Computed values

At the r²SCAN level, Pa₃N₄Se (P4/mmm, #123) shows a volume of 16.4 Å3/atom. According to HSE06 with spin–orbit coupling, electrons in rock-salt RbI (Fm-3m) has a maximum S²σ/τ at room temperature of 2.4 ×10¹⁰ W/(m K² s), a maximum S²σ/τ at 600 K of 6.5 ×10¹⁰ W/(m K² s) and a maximum S²σ/τ at 900 K of 12 ×10¹⁰ W/(m K² s). According to r²SCAN, FeCo₄Ni₈ (C2/m, #12) has a main component V_zz of the EFG tensor at Fe of 1.33 ×10²¹ V/m² and an asymmetry parameter of the electric field gradient at Fe of 0.39. At the HSE level, K₂BiF₈ (C2/m, #12) shows a calculated energy band gap of 3.84 eV. According to HSE, Ag₃PtCu₂Al₂ (Fmmm, #69) has a D(E) averaged from about 0.4 eV below to about 0.4 eV above E_F of 0.266 states/eV per atom and a maximum zone-centre vibrational frequency of the computational cell of 262.3 cm^-1. According to r²SCAN, Gd(SO₄)(OH) (P2₁/c, #14) (300 K) has a κ_L along a of 2.8 W/(m·K), a b-axis lattice thermal conductivity of 2.0 W/(m·K) and a c-axis lattice thermal conductivity of 2.2 W/(m·K). According to LDA, BaIr₂Ni (R-3m, #166) has a D(E) averaged from about 0.2 eV below to about 0.2 eV above E_F of 0.796 states/eV per atom and a mean Fermi speed of 1.298 10⁵ m/s. At the r²SCAN+rVV10 level, amorphous Sb30Se41S29 (remark: a learned potential made the glass) shows a mass per unit volume of 4.52 g/cm3. According to r²SCAN+U, TlBi2MnO6 (P1) has a magnitude of the spin contribution to the manganese magnetic moment in the presence of SOC of 3.35 μ_B. According to r²SCAN, HfZr₂ (P6/mmm, #191) has a bulk modulus K of 104 GPa. According to r²SCAN+rVV10, RbYS₂(10-14) [R-3m] covered by SiC₂N₄(111) [Pn-3m] has a shortest film–substrate distance of 2.08 Å and an interface dipole potential step ΔV of 1.02 eV. According to r²SCAN+rVV10, CuMnInSe₃ (Cm, #8) has a bulk modulus K of 60 GPa. According to r²SCAN+U, Ca₃MnO₄ (C2/m, #12) has a bulk modulus K of 125 GPa. According to r²SCAN, Dy in contact with InGaP₂(001) has an energy per unit interface area of -3.64 J/m2. According to SevenNet-l3i5+D3(BJ) (machine-learned potential), a freestanding sheet of GaBNP (C2/m, #12) (2L) has a cleaving energy of 0.83 J/m2. In experiments on C10H9NO2 (P21) at ambient pressure, the volume is 9.85 Å³/atom (294 K, diffraction). According to r²SCAN+D3(BJ), C₁₀H₉NO₂ (P2₁, #4) (P = 1 GPa) has a volume of 8.8 Å3/atom. According to r²SCAN, AlAsO₄ (I-4, #82) has a maximum squared thickness-shear coupling factor of 3.9 %, a maximum effective transverse piezoelectric coefficient e_31,f of 0.30 C/m² and a largest piezoelectric energy harvesting (PEH) figure of merit of 2.4 GPa. According to r²SCAN shifted to the HSE06 gap, LiBa₂CuP₂ (P-6m2, #187) has a RI at 589 nm (polarization ⊥ c) of 4.24 and a RI at 589 nm (along c) of 3.74. At the r²SCAN+U level, SrNiSi2O6 (C2/c) (at 300 K) shows a lattice thermal conductivity (k_L) of 6.1 W/(m·K), a κ_L (isotopically pure) of 6.1 W/(m·K), a polycrystalline lattice thermal conductivity (100 nm grain size) of 4.3 W/(m·K), a lattice thermal diffusivity of 2.5 mm²/s, an isochoric volumetric heat capacity of 2.46 MJ/(m³ K) and a heat-capacity-weighted phonon–phonon linewidth in per cent of frequency of 1.5. According to r²SCAN0, Bi2Ge3O9 (P63/m) has a polycrystalline shear modulus G of 36.7 GPa, an aggregate Young's modulus of 88.1 GPa, a Poisson's ratio (polycrystalline average) of 0.199, an elastic stiffness c11 of 114 GPa, an elastic stiffness c12 of 12.6 GPa and an elastic stiffness c13 of 28.5 GPa. At the r²SCAN level, post-perovskite MgGeO₃ (Cmcm, #63) (ε_biax = +1% in the (100) plane, all other strains zero) shows a mean NN distance of 1.937 Å, a min. O–1NN distance of 1.911 Å and a longest O bond length in the first coordination shell of 2.035 Å. According to r²SCAN+U, Tl₂FeRhO₆ (R3, #146) has a DOS at E_F with SOC of 0.04 per eV per atom. According to HSE, Zn2AlO2N (P63mc) has a total magnetic moment per atom of 0.00 μB per atom. At the r²SCAN level, La8In3 (C2/m) (remark: metallic, and in good metals electrons carry most of the heat) shows a ratio of bulk to shear moduli (K/G) of 1.78, a longitudinal sound velocity v_L of 3.02 km s⁻¹, a transverse speed of sound of 1.71 km s⁻¹, an average sound velocity of 1.90 km s⁻¹, a Debye temperature of 177 K and a lower limit of lattice thermal conductivity of 0.35 W/(m·K).